Calculations on cubic BaF2 in Fm-3m with AFQMC on cohesion (with the RPA's size correction) yield an AFQMC cohesive energy of 5.359 eV atom⁻¹ and a correlation share of E_coh of 25 %. In the lab, it shows a cohesive energy of 366.7 kcal/mol, or 5.301 eV per atom.
Calculations on Ti6AlC4 (titanium aluminum carbide) in Cmcm with DFT (r2SCAN) yield a G of 137 GPa, an E-modulus of 332 GPa, a Poisson coefficient of 0.21, a ρ of 4.53 g/cc, a modulus of hydrostatic compression of 190 GPa and a universal anisotropy factor AU of 0.19.
With r²SCAN+rVV10, we obtain for InSnF3 (indium tin fluoride) in Cm a magnetization M of 0.00 Bohr magnetons per atom.
With r²SCAN+rVV10 shifted to the HSE06 gap, we obtain for MgCdSe2 (magnesium cadmium selenide) in P-4m2 a n(0) of 2.27, an ε_inf of 5.14, a real part of the complex refractive index at 589 nm of 2.42, a Δn (long-wavelength limit) of 0.003, a 589 nm birefringence of 0.006 and an E_onset (direct absorption, α = 1/μm) of 2.53 eV.
Calculations on C4H10N2O4 in Pccn (-2% (010) biaxial strain) with HSE06+D3(BJ) yield a calculated direct gap Eg,dir of 7.047 eV.
With rVV10, we obtain for palmierite-type barium orthovanadate an a of 5.822 Å and a lattice constant c of 21.459 Å. When it is measured, a = 5.781, c = 21.289 Å (powder X-ray diffraction).
With r²SCAN+U, we obtain for VAs3O9 in Cc a magnetization M of 0.00 Bohr magnetons per atom.
Calculations on α-zirconium nitride bromide with r²SCAN+rVV10 yield a C11 of 173 GPa, a C12 of 52.3 GPa, a C13 of 12.8 GPa, a C22 of 154 GPa, a C23 of 14.6 GPa and a C33 of 31.3 GPa.